| Compound | Space group | System | measured | Functional | Remark | Result |
|---|---|---|---|---|---|---|
| BiInS3 | Pnma | (001) surface, ending in S over Bi, from the bulk band edges | - | r²SCAN+rVV10 | - | E$_{vac}$ − E$_{CBM}$ 4.47 eV |
| rutile IrO$_2$(110)/monoclinic Ag$_2$SiS$_3$(001) interface | - | - | - | r²SCAN+rVV10 with HSE06 band edges | this method failed a lab check: a barrier's change between two metals on one substrate | E$_c$ − E$_F$ at the interface 1.96 eV; E$_F$ − E$_v$ at the interface 0.55 eV |
| CoSSb | Pbca, orthorhombic | - | - | r2SCAN meta-GGA | - | 11 component of the elastic stiffness tensor in Voigt notation 269 GPa; 12 component of the elastic stiffness tensor in Voigt notation 52.8 GPa; 13 component of the elastic stiffness tensor in Voigt notation 46.6 GPa; 22 component of the elastic stiffness tensor in Voigt notation 274 GPa; 23 component of the elastic stiffness tensor in Voigt notation 44.6 GPa; 33 component of the elastic stiffness tensor in Voigt notation 270 GPa |
| CeGePd$_2$Si | I4mm, tetragonal | - | - | r2SCAN meta-GGA | - | minimum germanium–silicon bond distance d$_{min}$ 2.41 Å; minimum palladium–silicon bond distance d$_{min}$ 2.45 Å; minimum cerium–germanium bond distance d$_{min}$ 3.25 Å |
| La6GeSe5 | C2/m | - | - | r²SCAN+rVV10 | - | unscreened intraband plasma energy 4.23 eV; first (lowest) plasmon energy 1.49 eV; transparency window width above the plasmon energy 0.00 eV; solar-weighted absorptance of an optically thick sample 56 %; T$_{lum}$ (film thickness 10 nm) 60 %; width of the hyperbolic frequency range 0.00 eV |
| C8H6CdCl2N4 | Cmcm | - | - | r²SCAN and r²SCAN+rVV10 | has imaginary modes | total (electronic + ionic) dielectric constant 4.7 |
| Pa$_2$Rb$_2$S$_5$ | Cmce, orthorhombic | - | - | r²SCAN+rVV10 | - | formation energy -1.84 eV atom⁻¹ |
| InNSc$_2$Ti | P4/mmm, tetragonal | - | - | r2SCAN meta-GGA | - | real part ε$_1$ of the complex permittivity for 633 nm light 13; imaginary permittivity ε″ at 633 nm 19 |
| La4Se7S | P1 | - | - | r²SCAN+rVV10 | - | V$_{zz}$(S) -2.78 ×10²¹ V/m²; quadrupole asymmetry parameter for sulfur 0.71; magnitude of C$_Q$(S) 4.66 MHz; highest-frequency S NQR line 2.52 MHz |
| GaMnPdRu | F$\bar{4}$3m, cubic | - | - | r2SCAN meta-GGA | - | imaginary dielectric function ε$_2$ (interband only) at 3 eV 18; imaginary dielectric function ε$_2$ (interband only) at 5 eV 7.5 |
| AlInS$_3$ | Cmc2$_1$, orthorhombic | p-type conduction | - | r²SCAN+SOC | - | maximum PF/τ at 300 K 14 ×10¹⁰ W/(m K² s); maximum PF/τ at 600 K 36 ×10¹⁰ W/(m K² s); maximum PF/τ at 900 K 53 ×10¹⁰ W/(m K² s) |
| La$_4$O$_8$Si | Pnma, orthorhombic | point defect P$_{Si}$ | - | r²SCAN with HSE06 band edges | - | (+/-) thermodynamic transition level above the valence band edge 4.31 eV; (+/-) thermodynamic transition level below the conduction band edge 1.39 eV |
| HfPdRhSn | F$\bar{4}$3m, cubic | - | - | SevenNet-0 (machine-learned potential) | without LO-TO splitting | ω$_{max}$(Γ) 133 cm⁻¹ |
| Ga$_2$SeSi | I$\bar{4}$2d, tetragonal | point defect Se$_{Si}$, optimal growth conditions for forming the defect | - | r²SCAN with HSE06 band edges | further charges may be stable | energy of defect formation with the Fermi level at the gap centre 1.08 eV |
| LiIn(IO3)4 | P-1 | - | - | r²SCAN+rVV10 | - | ratio of bulk to shear moduli (K/G) 1.82; speed of longitudinal sound waves 3.68 km/s; transverse elastic wave velocity v$_t$ 2.07 km/s; average speed of sound 2.31 km/s; Debye temperature 280 K; minimum lattice thermal conductivity κ$_{min}$ 0.72 W/(m·K) |
| Cu$_3$S$_4$Si | Pmn2$_1$, orthorhombic | - | - | r2SCAN meta-GGA | - | N(E$_F$) 0.63 per eV per atom |
| IrLa$_2$O$_6$ | P2$_1$/c, monoclinic | - | - | r2SCAN meta-GGA | - | formation energy -2.48 eV atom⁻¹ |
| Si-I | - | Sb$_{Si}$–C$_{i}$ center | - | HSE06 hybrid DFT | - | binding energy (energy cost of separating the pair) for p-type limit, E$_F$ = E$_v$ -0.02 eV; binding energy (energy cost of separating the pair) for E$_F$ = E$_v$ + E$_g$/2 0.29 eV; binding energy (energy cost of separating the pair) for n-type limit, E$_F$ = E$_c$ 0.73 eV; binding energy (energy cost of separating the pair) for neutral defects 0.77 eV |
| ordered Hf$_{0.5}$Zr$_{0.5}$In$_3$ | I4mm, tetragonal | SL with (m, n) = (1, 1) | - | PET-OMat-S (machine-learned potential) | - | formation energy -0.15 eV atom⁻¹ |
| ClF$_3$In$_4$ | R3, rhombohedral | - | - | r²SCAN+rVV10 | - | calculated direct band gap 1.86 eV |
| AsBeLi | P4/nmm, tetragonal | - | - | r2SCAN meta-GGA | - | highest polar LO phonon frequency 570 cm⁻¹ |
| Zr3GeN2 | P63/mmc | - | - | HISS | - | DOS within ~0.4 eV of E$_F$ 0.271 states/eV per atom |
| Ge$_3$Ru$_2$Tb$_3$ | Cmcm, orthorhombic | - | - | r2SCAN meta-GGA | - | per-atom electron population of the occupied Tb(5d) states 2.1; centre of gravity of the occupied Tb 5d states with respect to the Fermi energy -2.23 eV; per-atom electron population of the occupied Ru(4d) states 7.4; centre of gravity of the occupied Ru 4d states with respect to the Fermi energy -2.16 eV; per-atom electron population of the occupied Ge(4s) states 1.3; centre of gravity of the occupied Ge 4s states with respect to the Fermi energy -8.87 eV |
| ClNa$_2$O$_2$ | C2/m, monoclinic | - | - | r2SCAN meta-GGA | - | V$_{zz}$(Na) -0.56 ×10²¹ V/m²; quadrupole asymmetry parameter for sodium 0.95; magnitude of C$_Q$(Na) 1.40 MHz; highest-frequency Na NQR line 0.796 MHz; V$_{zz}$(Cl) 0.70 ×10²¹ V/m²; quadrupole asymmetry parameter for chlorine 0.37 |
| Ni$_7$Pt$_5$ | C222, orthorhombic | - | - | r2SCAN meta-GGA | - | closest Ni–Ni contact distance 2.53 Å; closest Pt–Pt contact distance 2.59 Å; minimum nickel–platinum bond distance d$_{min}$ 2.61 Å |
| La5MgIn6 | Immm | - | - | r2SCAN meta-GGA | - | formation energy -0.56 eV atom⁻¹ |
| pre-perovskite O$_3$PbTi | I4/m, tetragonal | point defect Al$_{Ti}$ | - | r²SCAN with HSE06 band edges | further charges may be stable | emission FWHM at 300 K for electron capture in charge state 0 0.61 eV |
| MnNi$_3$Te$_8$ | C2/m, monoclinic | - | - | r²SCAN+rVV10 | - | mean Bader atomic volume of nickel 12.6 Å³; mean Bader atomic volume of manganese 12.2 Å³; mean Bader atomic volume of tellurium 29.1 Å³ |
| Pd$_3$V | P6$_3$/mmc, hexagonal | - | Pd3V (I4/mmm): volume 14.34 Å³/atom (diffraction) | MACE-MPA-0 (machine-learned potential) | - | volume 14.9 Å³ per atom |
| CuF$_5$Zn | C2/m, monoclinic | at the lattice parameters of CuHgF$_5$ | - | DFT (PBEsol) | - | DOS within ~0.2 eV of E$_F$ 0.257 states/eV per atom; spin polarisation near the Fermi level 35.61 %; maximum atom-resolved spin moment 0.595 μ_B |
| As$_3$F$_4$O$_4$Sb | P1, triclinic | - | - | SevenNet-0+D3(BJ) (machine-learned potential) | - | formation energy -1.67 eV atom⁻¹ |
| Rb2In4O7 | P-31m | - | - | r²SCAN shifted to the HSE06 gap | - | n$_{⊥c}$ (λ = 589 nm) 1.98; index of refraction for c-polarized light (589 nm) 1.92 |